Ti₃GaN [Cmcm] by DFT-r2SCAN => ħω_ph at 50% of cumulative ρ(77 K) 21 meV
SrGa₂S₄ [Cccm], electrons as charge carriers by HSE06 + SOC => maximum power factor divided by relaxation time at 300 K 6.9 ×10¹⁰ W/(m K² s), maximum power factor divided by relaxation time at 600 K 19 ×10¹⁰ W/(m K² s), maximum power factor divided by relaxation time at 900 K 29 ×10¹⁰ W/(m K² s)
B2 VRu [Pm3̄m] by DFT-r2SCAN => root-mean-square displacement of V along one axis at 0 K 0.044 angstrom, root-mean-square displacement of Ru along one axis at 0 K 0.037 angstrom
β-GaO(OH) [Pmn21] by DFT-r2SCAN => formation energy per atom -1.71 eV/atom; vs experiment: GaO(OH) (Pnma): formation enthalpy -705.1 kJ/mol (powder, from solubility measurements and heat-capacity entropy)
Sc₂Pd₂Pb [P4/mbm] by DFT-r2SCAN => a-axis lattice constant 7.657 angstrom, c 3.320 angstrom, density 8.700 g/cc, ⟨dNN⟩ 2.820 angstrom, shortest Pb nearest-neighbour distance 3.014 angstrom, maximum first-shell bond length around lead 3.320 angstrom
B1 CdS, Vac_{Cd} defect, under the most favorable growth conditions for the defect by r2SCAN with HSE06 band edges (remark: further charges may be stable) => defect formation energy at the valence band maximum (q = +4) -0.35 eV, defect formation energy at the valence band maximum (q = +2) 0.23 eV, defect formation energy at the valence band maximum (q = +1) 1.23 eV, defect formation energy at the valence band maximum (q = 0) 1.72 eV, defect formation energy at the valence band maximum (q = -2) 2.73 eV
CoAuO2 [P63/mmc], at 300 K by r2SCAN+U => phonon frequency at 50% of cumulative κ_lat (grain size 100 nm) 186 cm^-1, phonon frequency at 90% of cumulative κ_lat (grain size 100 nm) 340 cm^-1
MgTiPt [P3̄m1] by DFT-r2SCAN => interband imaginary permittivity ε″ at 0.5 eV 74, interband imaginary permittivity ε″ at 0.75 eV 48, interband imaginary permittivity ε″ at 1 eV 35, interband imaginary permittivity ε″ at 1.25 eV 30, interband imaginary permittivity ε″ at 1.5 eV 26, interband imaginary permittivity ε″ at 2 eV 23
C₁₄H₁₈I₂N₂P₂ [P2₁] by r2SCAN+rVV10 => nearest-neighbour C–H distance 1.08 angstrom, nearest-neighbour C–C distance 1.37 angstrom, nearest-neighbour C–N distance 1.46 angstrom, nearest-neighbour P–N distance 1.63 angstrom, nearest-neighbour C–P distance 1.78 angstrom, nearest-neighbour P–I distance 2.55 angstrom
Ta6Nb3Ru [P21/m] by DFT-r2SCAN => Ru-site Vzz -3.54 ×10²¹ V/m², quadrupole asymmetry parameter for ruthenium 0.32, magnitude of CQ(Ru) 39.4 MHz, frequency of the uppermost Ru NQR line 11.6 MHz
Sr₂NiAl₄Ge₂ [I4/mmm] by DFT-r2SCAN => interband imaginary permittivity ε″ at 3 eV 19, interband imaginary permittivity ε″ at 5 eV 7.5
SrMg₁₁Rh [C2/m] by DFT-r2SCAN => interband imaginary permittivity ε″ at 3 eV 6.7, interband imaginary permittivity ε″ at 5 eV 1.8
MoTeF₁₂ [P2₁/m], I_{Te} defect by the study of a defect in HSE06 (with r2SCAN+rVV10's lattice and size correction) => HSE06 dopant donor ionization energy EC − ED 2.74 eV, HSE06 defect acceptor level above the VBM 5.70 eV, min(ET − EV, EC − ET) for the deepest defect level in HSE06 2.74 eV
Ga₈P₃As₃Sb₂ [Amm2], Er_{Ga} defect (next to 4 P), site fraction 1/16 by HSE12 => calculated max. energy gap near EF 1.145 eV, calculated ε(lowest unoccupied) − ε(highest occupied) 1.145 eV, net spin magnetic moment per cell 3 μ_B, maximum site-projected spin moment 3.022 μ_B
TiNb5Pt2 [P-4m2] by DFT-r2SCAN => average partial charge on titanium by Bader partitioning 1.22 e, average partial charge on niobium by Bader partitioning 0.64 e, average partial charge on platinum by Bader partitioning -2.21 e
CsLiTlSb [R3m] by DFT-HSE06 => calculated bandgap energy 0.87 eV